Calculated properties

tetragonal Mg₂AgInSe₄ (space group I-42m), (100) plane strained biaxially by +1.5% by DFT-HSE06 => volume 27.5 Å³/atom
fluorite-type PtAl₂ (space group Fm-3m), under uniaxial strain of +1% in the [111] direction by MACE-MPA-0 (machine-learned potential) => volume 17.5 Å³/atom; vs measured: unstrained PtAl2 (Fm-3m): volume = 17.20 Å³/atom (diffraction)